Calculations on alpha-AlF₃ (at 5 GPa) with DFT (LDA) yield a calculated E_gap of 8.51 eV. When AlF3 (R-3c) at ambient pressure is measured, the band gap is 11.0 eV (approximate value).
With DFT-r2SCAN, we obtain for Lu₂MoO₆ (space group C2/c) an ε(0) of 18.0.
With DFT-HSE06, we obtain for Li₅VO₂F₄ (space group P-3m1) a magnetic moment of 0.00 μB per atom.
With r2SCAN, of the electrons alone, at long wavelengths, we obtain for YAgSe₂ (space group P-3m1) a birefringence δ of 0.028 and a refractive index n of 2.939.
Calculations on Pb₄HgS₅ (space group P1) with r2SCAN+rVV10 yield a mass density of 7.61 g cm⁻³ and a cohesive energy (E_coh) of 3.42 eV atom⁻¹.
With DFT-PBEsol, we obtain for Ba3Al3SiGe2H3 (space group R3) an ε(0) of 20.2.
With r2SCAN+U, we obtain for KCrO₂ (space group R-3m) a ΔEf of -2.13 eV atom⁻¹.
With DFT-PBEsol, we obtain for cubic BP (at 20 GPa) a bulk elastic modulus of 241 GPa. Experimentally, BP (F-43m) at ambient pressure has a bulk modulus of 172 GPa.
Calculations on B-doped diamond (C) with a dopant concentration of 10^19.7 cm⁻³, annealed at 700 °C after growth at 1700 °C and a hydrogen pressure of 10^−1 bar with HSE (25% exact exchange, 33% in cubic BN) defect energies in mass action (remark: hydrogen from H2 or its compound with the anion, whichever gives it the lower chemical potential) yield a common logarithm of the number of holes per cubic centimeter of 18.20 and a dopant supersaturation of -0.0899 eV.
With PET-OMat-S (machine-learned potential), we obtain for GaBP₂ (space group P3m1) (+3.6% (0001) biaxial strain) an average lattice thermal conductivity at 300 K of 22.18 W/mK, a phonon thermal conductivity κph in the plane normal to c at 300 K of 21.14 W/mK, a c-axis κ_lat at 300 K of 24.27 W/mK and a mean κ_lat of the monoisotopic crystal at T = 300 K of 22.97 W/mK.
With DFT-PBE, we obtain for Ba₅In₄Te₄S₇ (space group Imm2) a cell volume per atom of 32.8 Å3/atom. In the lab, it shows a volume of 31.43 Å³/atom (293 K, diffraction).
Calculations on NaSb2 (space group C2/m) with DFT-HSE06 yield a calculated minimum direct band gap of 0.68 eV, a calculated band gap with SOC of 0.25 eV, a mass density of 4.74 g cm⁻³ and a decomposition energy (negative if stable) of 3 meV atom⁻¹.
Calculations on SnZnO₂ (space group P4mm) with vdW-DF yield a hole effective mass mh* harmonically averaged over directions of 1.602 m₀.
Calculations on BaBi₂ (space group Fd-3m) with r2SCAN, from the optical spectrum yield a plasma frequency ωp of the free electrons of 5.99 eV.
Calculations on TiOI (space group Pmmn) with DFT-r2SCAN yield a mass density of 4.75 g cm⁻³, a decomposition energy (negative if stable) of 69 meV atom⁻¹ and a cohesive energy (E_coh) of 5.05 eV atom⁻¹.
Calculations on NiFe₅O₈ (space group C2/m) with r2SCAN+U yield a mass density of 5.23 g cm⁻³ and a decomposition energy (negative if stable) of 0 meV atom⁻¹.
Calculations on AgPt (space group P4/mmm) with PET-OMAD-S (machine-learned potential) yield a bulk elastic modulus of 181 GPa.
With HSE06+D3, we obtain for PtGeS₃ (space group Pmma) a calculated band gap with SOC of 1.51 eV and a decomposition energy (negative if stable) of 43 meV atom⁻¹.
Calculations on NbFeSb (space group F-43m) with DFT-HSE06 yield a calculated E_gap of 1.27 eV. As measured, NbFeSb (F-43m) has a band gap of 0.41 eV (room-temperature FTIR reflectance).
Calculations on Pb₃Zr₂TiO₉ (space group Pm) (-1.6% (010) biaxial strain) with DFT-PBEsol yield an E_strain of 5.355 meV atom⁻¹ and a mean biaxial stress (tension positive) of -3.955 GPa.
Calculations on Mn2Fe3 (space group Fmmm) (-3.6% biaxial strain in the (001) plane) with optB88-vdW yield a magnetic moment of 1.47 μB per atom.
With DFT-PBEsol, we obtain for rock-salt BaS (space group Fm-3m) (at 0.5 GPa) (remark: without LO-TO splitting) a maximum zone-center phonon frequency (no LO-TO splitting) of 149 cm-1. Measurements on BaS (Fm-3m) at ambient pressure find a highest zone-centre phonon of 150 cm⁻¹ (infrared reflection TO mode).
Calculations on RbInO₂ (space group R-3m) with DFT-HSE06 yield a calculated minimum direct band gap of 3.87 eV.
Calculations on NaTeO₂Cl (space group Cmcm) with r2SCAN+U yield a magnetic moment of 0.00 μB per atom.